First-principles data

cubic CsK2Sb; r2SCAN+rVV10; average volume per atom 39.0 Å3/atom
Sr5Au2Bi5 (space group C2/m); r2SCAN+rVV10; average volume per atom 32.6 Å3/atom
NaLaSe2 (space group R-3m); DFT (PBEsol); average volume per atom 27.7 Å3/atom
ScSn2Ge (space group Cmcm); PET-MAD-S 1.6 (machine-learned potential); average volume per atom 23.5 Å3/atom
zircon-type HoAsO4; r2SCAN meta-GGA; average volume per atom 12.9 Å3/atom
HgB2C8N8 (space group P-3m1); r2SCAN+rVV10; average volume per atom 16.3 Å3/atom
HfScIr2 (space group Fm-3m); HSE06 hybrid DFT; average volume per atom 17.0 Å3/atom
Zr3PdZn2 (space group P4/mmm); r2SCAN meta-GGA; average volume per atom 18.4 Å3/atom
Zn5Ga12O2N14 (space group Pnnm); r2SCAN meta-GGA; average volume per atom 11.8 Å3/atom
ordered Zn0.5Hg0.5Se0.25Te0.75 (space group Pmm2); DFT (PBEsol); average volume per atom 29.6 Å3/atom
WC-type NbN; r2SCAN meta-GGA; average volume per atom 10.9 Å3/atom; vs experiment: volume 10.44 Å³/atom (diffraction)
Sr6GaN (space group C2/m); r2SCAN+rVV10; average volume per atom 38.8 Å3/atom
Fe2Pd3Pt3 (space group Fmmm); r2SCAN meta-GGA; average volume per atom 14.5 Å3/atom
MnInWO6 (space group P42nm); r2SCAN+U; average volume per atom 11.6 Å3/atom
Hf2Ti2N3 (space group C2/m); DFT (PBEsol); average volume per atom 11.8 Å3/atom
LaMg4Tl2 (space group P42/mnm); r2SCAN meta-GGA; average volume per atom 25.4 Å3/atom
CdBe4Te5 (space group I-4m2); r2SCAN+rVV10; average volume per atom 24.6 Å3/atom
L12 TiCo3; r2SCAN meta-GGA; average volume per atom 11.5 Å3/atom; vs experiment: volume 11.38 Å³/atom (diffraction)
Ca2Au3Si (space group Pmm2); r2SCAN meta-GGA; average volume per atom 21.8 Å3/atom
ZnScInSe4 (space group C2/c); r2SCAN+rVV10; average volume per atom 25.2 Å3/atom
Sn3Pb3S2Se4 (space group C2); DFT (PBEsol); average volume per atom 26.4 Å3/atom
RbCuCrCl6 (space group C2); r2SCAN+U+rVV10; average volume per atom 26.8 Å3/atom
TlSrSmBr6 (space group P-31c); r2SCAN+rVV10; average volume per atom 37.8 Å3/atom
PbMg4Se2Te3 (space group I-4m2); r2SCAN meta-GGA; average volume per atom 32.8 Å3/atom